Task: estimate the r²SCAN result for PbBPO5 in P3121.
Answer: bulk modulus 102 GPa

Task: estimate the HSE06 result for copper antimony disulfide (CuSbS2) in P-1.
Answer: computed least direct gap 1.29 eV, computed band gap with spin-orbit coupling 1.20 eV and computed least direct gap with spin-orbit coupling 1.27 eV
Measurements on CuSbS2 (Pnma) find a smallest direct gap of 1.6 eV (300 K, optical absorption) and a band gap of 1.5 eV (direct, p-type).

Q: What does r2SCAN+rVV10 give for C12H10BiCl3N2 in P-1?
A: The elastic constant (C24) is -1.8 GPa, the elastic constant (C25) is -0.8 GPa, the elastic constant (C26) is 26.1 GPa, the elastic constant (C34) is 1.1 GPa, the elastic constant (C35) is -0.4 GPa and the elastic constant (C36) is -4.7 GPa.

Task: estimate the r2SCAN+rVV10 result for antimony selenide (Sb2Se3) in P2_1/m.
Answer: shear modulus 12.6 GPa, Young's modulus 32.8 GPa, Poisson ratio 0.30, density 5.65 g/cm³, hydrostatic bulk modulus 24.2 GPa and universal anisotropy index 6.0
Experimentally, Sb2Se3 (Pnma) has a bulk modulus of 30 GPa (powder, pressure-volume equation of state). Experimentally, Sb2Se3 (orthorhombic, Pnma) has a density of 5.81 g/cm³ (298 K).

Q: What does r²SCAN give for ScAgHfSe4 in Imma?
A: The energy of formation is -1.4 eV per atom.

Task: estimate the r2SCAN+rVV10 result for C17H12N6O3S2 in C2/c.
Answer: energy above hull 317 meV/atom, cohesive energy 5.09 eV/atom and density 1.60 g/cm³

Task: estimate the PBEsol + spin-orbit coupling result for TiTaN in P3m1.
Answer: resistivity at 300 K 23 μΩ cm

Q: What does r²SCAN give for Ba2PdZn3Ge4 in P-4m2?
A: The electrons per atom (filled shells, Ba 5p) is 6.0, the band centre from the Fermi level (filled shells, Ba 5p) is -13.32 eV, the electrons per atom (filled shells, Pd 4d) is 9.4, the band centre from the Fermi level (filled shells, Pd 4d) is -3.01 eV, the electrons per atom (filled shells, Zn 3d) is 10 and the band centre from the Fermi level (filled shells, Zn 3d) is -7.43 eV.

Q: What does r2SCAN+rVV10 give for YAgTe2 in Amm2?
A: The permittivity at 633 nm (ε1) is 9.1 and the permittivity at 633 nm (ε2) is 7.7.

Q: What does r2SCAN+rVV10 give for C8H15Cl3N2O4 in P2_1?
A: The energy above hull is 216 meV/atom, the cohesive energy is 4.27 eV/atom and the density is 1.68 g/cm³.

Task: estimate the r2SCAN + spin-orbit coupling result for p-type transport in ordered CdSe0.5S0.5 in P-4m2.
Answer: Seebeck coefficient at 900 K (doping 1e+18 per cm³) 712 μV/K, Seebeck coefficient at 900 K (doping 1e+19 per cm³) 517 μV/K, Seebeck coefficient at 900 K (doping 1e+20 per cm³) 324 μV/K and Seebeck coefficient at 900 K (doping 1e+21 per cm³) 159 μV/K

Task: estimate the r2SCAN+SOC result for Pt3Ag2Cu in P-3m1.
Answer: volume 15 Å³ per atom